Calculated properties

Sr2Pd4In3Sb in P-4m2 / DFT (r2SCAN) / volume per atom 23.5 A^3/atom
CsKTe5 in Cm / r²SCAN+rVV10 / volume per atom 39.5 A^3/atom
InTi5 in P-6m2, at 10 GPa / MACE-MPA-0 (machine-learned potential) / volume per atom 17.0 A^3/atom
InAl3Sb4 in P-43m / DFT (r2SCAN) / volume per atom 30.8 A^3/atom
Ca8Rh4B in Fd-3m / DFT (r2SCAN) / volume per atom 24.4 A^3/atom
HgCdSn2Sb4 in I-4 / r²SCAN+rVV10 / volume per atom 34.4 A^3/atom
K3TaSe4 in Pnma / r²SCAN+rVV10 / volume per atom 31.9 A^3/atom
RbNaTcF6 in P-31c / DFT (r2SCAN) / volume per atom 18.4 A^3/atom
C3H5NTe2 in P-1, at 4 GPa / rVV10 / volume per atom 12.3 A^3/atom
Bi2O2Se in I4/mmm, -1% uniaxial strain along [100] / DFT (r2SCAN) / volume per atom 18.5 A^3/atom; vs expt.: unstrained Bi2O2Se (I4/mmm): volume = 18.49 Å³/atom (diffraction)
WZr2Mo2C5 in R3m / DFT (r2SCAN) / volume per atom 11.4 A^3/atom
Hf3SiO8 in I-42m / HISS+SOC / volume per atom 10.4 A^3/atom
AgSn4(PO4)6 in P-1 / DFT (r2SCAN) / volume per atom 13.2 A^3/atom
RbVBr3 in P6_3/mmc, +0.75% uniaxial strain along [1-100] / DFT (r2SCAN) / volume per atom 31.2 A^3/atom; vs expt.: unstrained RbVBr3 (P63/mmc): volume = 29.85 Å³/atom (diffraction)
SiGe4C in P3m1, +0.75% uniaxial strain along [1-100] / DFT (PBEsol) / volume per atom 18.7 A^3/atom
MnSb3(PO4)4 in Pm / r²SCAN+U / volume per atom 13.3 A^3/atom